Calculations on the niobium molybdenum boride NbMo2B6 (R-3m) with DFT (r2SCAN) yield a mean atomic volume of 8.9 A^3/atom. Calculations on ordered Cd0.5Hg0.5Te (P3m1) with DFT-PBE yield a mean atomic volume of 36.6 A^3/atom. Calculations on Al2MgO4 spinel with DFT (r2SCAN) yield a mean atomic volume of 9.4 A^3/atom. Experiment gives it a volume of 9.87 Å³/atom (diffraction). With DFT (r2SCAN), we obtain for Ca4AgZn4 (I4/mmm) a mean atomic volume of 24.9 A^3/atom. With DFT-PBE, we obtain for Cs2Pt (Pnma) a mean atomic volume of 42.0 A^3/atom. With hybrid DFT (HSE06), we obtain for the magnesium zinc silicide MgZnSi (F-43m) a mean atomic volume of 18.9 A^3/atom. With DFT-PBE, we obtain for LaNi2 (P6/mmm) a mean atomic volume of 19.4 A^3/atom. Experiment gives LaNi2 (Fd-3m) a volume of 16.56 Å³/atom (diffraction). With DFT (LDA), we obtain for marcasite-type FeSe2 (Pnnm) (-1% uniaxial strain along [001]) a mean atomic volume of 15.4 A^3/atom. In experiments on unstrained FeSe2 (Pnnm), the volume is 16.52 Å³/atom (198 K, diffraction). With DFT-PBEsol, we obtain for As2BaO11Ta2 (R32) a mean atomic volume of 14.6 A^3/atom. With DFT (r2SCAN), we obtain for rock-salt SbSn (Fm-3m) a mean atomic volume of 28.9 A^3/atom. When it is measured, the volume is 28.79 Å³/atom (diffraction). Calculations on calcite-type InBO3 (R-3c) with DFT (LDA) yield a mean atomic volume of 10.1 A^3/atom. When it is measured, the volume is 10.36 Å³/atom (296 K, diffraction). With DFT (LDA), we obtain for the sodium aluminum silicide NaAlSi (P4/nmm) (at 2 GPa) a mean atomic volume of 19.0 A^3/atom. When NaAlSi (P4/nmm) at ambient pressure is measured, the volume is 21.03 Å³/atom (diffraction).